First-principles data

Ag16Zn8GeSi7Se32 (space group I-4) / r2SCANh / net moment 0.0 μB per atom
alpha-alumina, boron-for-oxygen substitution / r2SCAN with HSE06 band edges (remark: further charges may be stable) / zero phonon line (hole capture at charge +1) 4.44 eV / relaxation energy (hole capture at charge +1) 1.45 eV / mean phonon energy (hole capture at charge +1) 90 meV / lower bound on the Huang Rhys factor (hole capture at charge +1) 16.1 / classical barrier to nonradiative capture (hole capture at charge +1) 1.55 eV / emission peak if radiative (hole capture at charge +1) 2.99 eV
tetragonal Cs2TaSBr5 (space group I4mm) / r2SCAN+rVV10 / gap slope with pressure -77.8 meV/GPa / calculated gap slope with log volume 1.21 eV / calculated least direct gap slope with log volume 1.23 eV / hydrostatic bulk modulus 15.5 GPa
CaLa3Rh (space group Pm-3m) / DFT (r2SCAN) / mean Bader charge (Ca) 0.65 e / mean Bader charge (La) 0.47 e / mean Bader charge (Rh) -2.06 e
monoclinic Cs2VCl4F2 (space group C2/m) / r2SCAN+U+rVV10 / nearest neighbours (V–F) 1.78 Å / nearest neighbours (V–Cl) 2.35 Å / nearest neighbours (Cs–F) 3.24 Å
CaP7 (space group P21/c) / DFT (r2SCAN) / bulk modulus 46 GPa
Pd6Pt3Cu (space group P21/m) / DFT (r2SCAN) / calculated band gap 0.0 eV
Mg2TeSO8 (space group P-4m2) / DFT (r2SCAN) / volume 23 Å³ per atom
orthorhombic Ca2Mg2ThGe3O12 (space group Ibca) / a hybrid's calculation of manganese's light (HSE06 ΔSCF on r2SCAN+U's structure, scaled to measurement) / energy of Mn²⁺'s emission 1.61 eV
Ag2Au2Ge (space group C2/m) / DFT (r2SCAN) / resistivity times mean free path along worst axis 17.4 ×10⁻¹⁶ Ω m²
orthorhombic IrZnGa2 (space group Cmcm) / DFT (r2SCAN) / mean Bader charge (Ir) -1.20 e / mean Bader charge (Zn) 0.46 e / mean Bader charge (Ga) 0.37 e
Co2Al5 (space group P63/mmc) / DFT (r2SCAN) / shear modulus 95 GPa / Young's modulus 231 GPa
2H-silicon carbide (space group P63mc), hydrogen at an interstitial site / r2SCAN with HSE06 band edges / zero phonon line (electron capture at charge 0) 1.86 eV / relaxation energy (electron capture at charge 0) 0.65 eV / mean phonon energy (electron capture at charge 0) 92 meV / lower bound on the Huang Rhys factor (electron capture at charge 0) 7.1 / classical barrier to nonradiative capture (electron capture at charge 0) 0.56 eV / emission peak if radiative (electron capture at charge 0) 1.21 eV
C24H26N8 (space group P-1) / r2SCAN+rVV10 / electron mass (at 14° from [1−1−1]) 2.0 m_e / electron mass (at 12° from b) 14 m_e / electron mass (at 19° from [111]) 18 m_e
cubic Cu4AuBi (space group F-43m) / DFT (r2SCAN) / reflectance (450 nm) 58 % / reflectance (550 nm) 63 % / reflectance (633 nm) 66 % / reflectance (650 nm) 66 %
B2 MgPd, (110) face, MgPd-terminated, with MgPd beneath / DFT (r2SCAN) / work function 4.1 eV
cubic Ca12Au6Al (space group Im-3) / DFT (r2SCAN) / interband ε2 (3 eV) 5.2 / interband ε2 (5 eV) 3.4
rhombohedral TlRhSe2 (space group R-3m) / DFT (r2SCAN) / bulk modulus 60 GPa
cubic ScPd6Sn (space group Fm-3m), (110) face / DFT (r2SCAN) / work function 4.3 eV
rhombohedral NiSnSb (space group R-3m) / PBEsol+DMFT / calculated band gap 0.0 eV
spinel zinc rhodium oxide, p-type carriers / r2SCAN+SOC (remark: The undoped crystal's own electrons and holes change the coefficient by 10 μV/K or more up to 10¹⁸ per cm³ at 900 K, and the second set's often at heavier doping and lower temperature too. Those values hang on the gap, and on giving electrons and holes the same relaxation time. r2SCAN usually makes a gap too narrow. HSE06 gives these bands a gap of 2.92 eV) / highest power factor over relaxation time (300 K) 28 ×10¹⁰ W/(m K² s) / highest power factor over relaxation time (600 K) 35 ×10¹⁰ W/(m K² s) / highest power factor over relaxation time (900 K) 31 ×10¹⁰ W/(m K² s)
melt-quenched amorphous La2O3–ZrO2–TiO2 (25 mol% La2O3, 38.7 mol% ZrO2, 36.2 mol% TiO2) / r2SCAN+rVV10 (remark: a learned potential made the glass) / Cahill-Pohl minimum thermal conductivity at 300 K 0.91 W/(m K) / Cahill-Pohl minimum thermal conductivity at high temperature 1.0 W/(m K) / longitudinal speed of sound 5.19 km/s / transverse speed of sound 2.62 km/s
orthorhombic SrCaCuGe3 (space group Fmmm) / DFT (r2SCAN) / volume 23 Å³ per atom
Na3UPu2S6 (space group C2/m) / DFT (r2SCAN) / effective density of valence states at 300 K 4.2e+20 per cm³ / distance to the next valence band of its spin 0.01 eV / distance to the valence top of the other spin 2.51 eV